Computed values

Crystal  Symmetry  System  observed  Functional  Result
alpha-CuGaO2  -  -  bulk modulus = 202 GPa (delafossite, powder)  first-order quasi-harmonic phonons in HSE06 (with r2SCAN's k-mesh correction)  orientationally averaged CLTE at room temperature calculated with HSE06 7.0 ×10⁻⁶ K⁻¹; HSE06 average coefficient of linear thermal expansion between 300 and 1000 K 8.5 ×10⁻⁶ K⁻¹; average Grüneisen parameter at room temperature (HSE06) 1.14; rate of pressure rise with temperature at constant volume (HSE06, 300 K) 3.30 MPa/K; K_R (300 K, HSE06) 156.2 GPa; specific heat at constant pressure at room temperature calculated with HSE06 78.0 J/(mol K)
NbPt  P4/mmm  -  -  PBEsol  third-law entropy at 298.15 K 68.82 J/(mol K)
MgO6V2  C2/c, monoclinic  -  MgO6V2 (C2/m): heat capacity = 156.35 J/(mol K) (298 K)  r²SCAN  constant-volume heat capacity at 50 K 24.3 J/(mol K); constant-volume heat capacity at 100 K 68.4 J/(mol K); constant-volume heat capacity at 200 K 128.7 J/(mol K); constant-volume heat capacity at 298 K 160.2 J/(mol K); constant-volume heat capacity at 600 K 201.6 J/(mol K); constant-volume heat capacity at 1000 K 215.1 J/(mol K)
Ag3Ba3Ga  C2/m, monoclinic  -  -  r²SCAN  E_hull 47 meV per atom; E_coh per atom 2.80 eV atom⁻¹; density of states at the Fermi level 0.66 per eV per atom; Sommerfeld parameter γ from the bare DOS at E_F 10.92 mJ/(mol K²); theoretical density 5.79 g/cm^3
C2GeV3  P63/mmc, hexagonal  -  -  r²SCAN  E_hull 33 meV per atom; E_coh per atom 6.06 eV atom⁻¹; density of states at the Fermi level 0.70 per eV per atom; Sommerfeld parameter γ from the bare DOS at E_F 9.84 mJ/(mol K²); theoretical density 6.37 g/cm^3
CuLa2Pd3Sb4  P-4m2, tetragonal  -  -  r²SCAN  E_hull 20 meV per atom; E_coh per atom 4.29 eV atom⁻¹; density of states at the Fermi level 0.33 per eV per atom; Sommerfeld parameter γ from the bare DOS at E_F 7.8 mJ/(mol K²); theoretical density 8.38 g/cm^3; formation energy per atom including spin-orbit coupling -0.859 eV atom⁻¹
ordered Mg0.625Zn0.375  P63/mcm, hexagonal  -  -  r²SCAN  E_hull 31 meV per atom; E_coh per atom 1.68 eV atom⁻¹; density of states at the Fermi level 0.25 per eV per atom; Sommerfeld parameter γ from the bare DOS at E_F 0.58 mJ/(mol K²); theoretical density 3.44 g/cm^3
CMgMnRu2  P4/mmm, tetragonal  -  -  r²SCAN  E_hull 42 meV per atom; E_coh per atom 5.08 eV atom⁻¹; density of states at the Fermi level 0.59 per eV per atom; Sommerfeld parameter γ from the bare DOS at E_F 7.00 mJ/(mol K²); theoretical density 7.51 g/cm^3
Y2ScAu2  P4/mbm  -  -  r²SCAN  E_hull 79 meV per atom; E_coh per atom 4.57 eV atom⁻¹; density of states at the Fermi level 1.04 per eV per atom; Sommerfeld parameter γ from the bare DOS at E_F 12.25 mJ/(mol K²); theoretical density 8.49 g/cm^3; formation energy per atom including spin-orbit coupling -0.784 eV atom⁻¹
Na2BeF4  Ama2  element: Na  -  a learned potential, harmonic, at constant volume, on a structure that the potential relaxed and DFT didn't  harmonic vibrational heat capacity at T = 298 K using a machine-learning force field (MLFF) 137.9 J/(mol K)
FePTa4  P4/mcc, tetragonal  +1.2% biaxial strain in the (001) plane  -  PBEsol+DMFT  γ 13.326 mJ/(mol K²)
Ga2Y  P6/mmm, hexagonal  -  -  r²SCAN  E_hull 0.0 meV per atom; E_coh per atom 4.04 eV atom⁻¹; density of states at the Fermi level 0.36 per eV per atom; Sommerfeld parameter γ from the bare DOS at E_F 2.52 mJ/(mol K²); theoretical density 6.07 g/cm^3
CuNi3  P4/mmm, tetragonal  -  -  PBEsol+DMFT  γ 67.04 mJ/(mol K²)
ThB4  P4/mbm  element: Th  -  r2SCAN, harmonic, at constant volume  r²SCAN-calculated harmonic lattice heat capacity C_v at 298 K 75.5 J/(mol K)
B3SiY2  Fmmm, orthorhombic  -  -  r²SCAN  E_hull 62 meV per atom; E_coh per atom 5.94 eV atom⁻¹; density of states at the Fermi level 0.25 per eV per atom; Sommerfeld parameter γ from the bare DOS at E_F 3.48 mJ/(mol K²); theoretical density 4.82 g/cm^3
CoMo4V5  P4/mmm, tetragonal  -  -  r²SCAN  E_hull 36 meV per atom; E_coh per atom 5.17 eV atom⁻¹; density of states at the Fermi level 0.77 per eV per atom; Sommerfeld parameter γ from the bare DOS at E_F 18.1 mJ/(mol K²); theoretical density 8.35 g/cm^3
ordered Ba0.25Ca0.75F2  Pm-3m, cubic  -  -  r²SCAN  constant-volume heat capacity at 50 K 11.4 J/(mol K); constant-volume heat capacity at 100 K 34.8 J/(mol K); constant-volume heat capacity at 200 K 59.1 J/(mol K); constant-volume heat capacity at 298 K 66.9 J/(mol K); constant-volume heat capacity at 600 K 72.6 J/(mol K); constant-volume heat capacity at 1000 K 74.1 J/(mol K)
Eu3NpO7  P-1, triclinic  -  -  r²SCAN  E_hull 0.0 meV per atom; E_coh per atom 6.12 eV atom⁻¹; density of states at the Fermi level 0.90 per eV per atom; Sommerfeld parameter γ from the bare DOS at E_F 23.4 mJ/(mol K²); theoretical density 8.09 g/cm^3
AgSc6Zn5  Cmmm, orthorhombic  -  -  r²SCAN  E_hull 3 meV per atom; E_coh per atom 3.25 eV atom⁻¹; density of states at the Fermi level 0.73 per eV per atom; Sommerfeld parameter γ from the bare DOS at E_F 20.8 mJ/(mol K²); theoretical density 5.20 g/cm^3
Ag2BaBiF8  Pmn21, orthorhombic  -  -  r²SCAN  E_hull 56 meV per atom; E_coh per atom 3.84 eV atom⁻¹; density of states at the Fermi level 0.59 per eV per atom; Sommerfeld parameter γ from the bare DOS at E_F 16.7 mJ/(mol K²); theoretical density 6.13 g/cm^3; formation energy per atom including spin-orbit coupling -2.363 eV atom⁻¹
CaN6Ta4  Cmcm, orthorhombic  -  -  r²SCAN  E_hull 59 meV per atom; E_coh per atom 7.02 eV atom⁻¹; density of states at the Fermi level 0.16 per eV per atom; Sommerfeld parameter γ from the bare DOS at E_F 4.2 mJ/(mol K²); theoretical density 11.23 g/cm^3; formation energy per atom including spin-orbit coupling -1.315 eV atom⁻¹
Y3CuN  Cmcm  -  -  r²SCAN  E_hull 64 meV per atom; E_coh per atom 5.03 eV atom⁻¹; density of states at the Fermi level 0.48 per eV per atom; Sommerfeld parameter γ from the bare DOS at E_F 5.70 mJ/(mol K²); theoretical density 5.50 g/cm^3
InPd2Pt5  Pbam, orthorhombic  -  -  r²SCAN  E_hull 17 meV per atom; E_coh per atom 5.12 eV atom⁻¹; density of states at the Fermi level 1.15 per eV per atom; Sommerfeld parameter γ from the bare DOS at E_F 21.68 mJ/(mol K²); theoretical density 17.31 g/cm^3; formation energy per atom including spin-orbit coupling -0.231 eV atom⁻¹
Au5CaGa2  Immm, orthorhombic  -  -  r²SCAN  E_hull 54 meV per atom; E_coh per atom 3.50 eV atom⁻¹; density of states at the Fermi level 0.34 per eV per atom; Sommerfeld parameter γ from the bare DOS at E_F 6.48 mJ/(mol K²); theoretical density 12.25 g/cm^3; formation energy per atom including spin-orbit coupling -0.398 eV atom⁻¹
Ba2Pd2Bi3  Cmcm  -  -  r2SCAN+rVV10  E_hull 98 meV per atom; E_coh per atom 3.72 eV atom⁻¹; density of states at the Fermi level 0.37 per eV per atom; Sommerfeld parameter γ from the bare DOS at E_F 6.09 mJ/(mol K²); theoretical density 8.98 g/cm^3; formation energy per atom including spin-orbit coupling -0.703 eV atom⁻¹
Au11Sc3  Immm, orthorhombic  -  -  r²SCAN  E_hull 177 meV per atom; E_coh per atom 3.99 eV atom⁻¹; density of states at the Fermi level 0.47 per eV per atom; Sommerfeld parameter γ from the bare DOS at E_F 15.7 mJ/(mol K²); theoretical density 14.38 g/cm^3; formation energy per atom including spin-orbit coupling -0.452 eV atom⁻¹
B3MoTa  Cmcm, orthorhombic  -  -  r²SCAN  E_hull 16 meV per atom; E_coh per atom 7.07 eV atom⁻¹; density of states at the Fermi level 0.28 per eV per atom; Sommerfeld parameter γ from the bare DOS at E_F 3.30 mJ/(mol K²); theoretical density 10.69 g/cm^3; formation energy per atom including spin-orbit coupling -0.638 eV atom⁻¹
WC-type NNb  P-6m2, hexagonal  at 5 GPa  NNb (phase not stated) at ambient pressure: standard entropy = 34.5 J/(mol K) (298 K)  r²SCAN  third-law entropy at 298.15 K 27.42 J/(mol K)
Ta2TiW3  P4/mmm, tetragonal  -  -  PBEsol+DMFT  γ 15.720 mJ/(mol K²)
N4PaPu2Y  P2/m, monoclinic  -  -  r²SCAN  E_hull 0.0 meV per atom; E_coh per atom 6.29 eV atom⁻¹; density of states at the Fermi level 0.17 per eV per atom; Sommerfeld parameter γ from the bare DOS at E_F 3.20 mJ/(mol K²); theoretical density 11.77 g/cm^3; formation energy per atom including spin-orbit coupling -1.781 eV atom⁻¹
MgRh4Sn3Sr2  P-4m2, tetragonal  -  -  r²SCAN  E_hull 34 meV per atom; E_coh per atom 4.34 eV atom⁻¹; density of states at the Fermi level 0.43 per eV per atom; Sommerfeld parameter γ from the bare DOS at E_F 10.0 mJ/(mol K²); theoretical density 7.37 g/cm^3; formation energy per atom including spin-orbit coupling -0.654 eV atom⁻¹
Co2Er6Ga  Immm, orthorhombic  -  -  r²SCAN  E_hull 15 meV per atom; density of states at the Fermi level 0.69 per eV per atom; Sommerfeld parameter γ from the bare DOS at E_F 14.67 mJ/(mol K²); theoretical density 9.45 g/cm^3; total magnetic moment without the 4f contribution 0.30 μB per formula unit